Computed values

formula	space group	case	method	volume [Å³/atom]	expt.
BTe	P-3m1, No. 164	-	HSE06+D3	21.2	-
Na2Al2TeS3	C2, No. 5	-	r2SCAN+rVV10	24.5	-
Ga2TeS	P63mc, No. 186	at p = 1 GPa	rVV10	26.2	-
TaNb5P6	Amm2, No. 38	-	PET-MAD-S 1.6 (machine-learned potential)	15.9	-
Co2SbTe3	Pm, No. 6	-	DFT-r2SCAN	21.6	-
LiInUSe3	P21/m, No. 11	-	r2SCAN+rVV10	27.5	-
AuCl3	P21/c, No. 14	biaxially strained by +0.75% in the (001) plane	PET-MAD-S 1.6+D3(BJ) (machine-learned potential)	25.7	unstrained AuCl3 (P21/c): volume 26.81 Å³/atom (diffraction)
MnInBr3	Pnma, No. 62	-	r2SCAN+U+rVV10	28.3	-
CaMg5Al2	C2/m	-	DFT-PBEsol	22.8	-
ThGeTe	I4/mmm	-	r2SCAN+rVV10	27.2	-
Ta2SiC	P63/mmc	-	OFR2	13.7	-
double perovskite NaHoNiWO6	-	-	r2SCAN+U	11.2	volume 11.34 Å³/atom (300 K, diffraction)
kesterite Cu2ZnGeS4	I-4	-	DFT-HSE06	18.9	-
SrHf(AsO4)2	P-3, No. 147	-	DFT-r2SCAN	15.0	-
PbSnO3	Pnma, No. 62	-	SevenNet-l3i5 (machine-learned potential)	14.1	PbSnO3 (Fd-3m): volume 15.39 Å³/atom (diffraction)
Ba3Al2In4	C2/m, No. 12	at p = 3 GPa	SevenNet-l3i5 (machine-learned potential)	30.4	-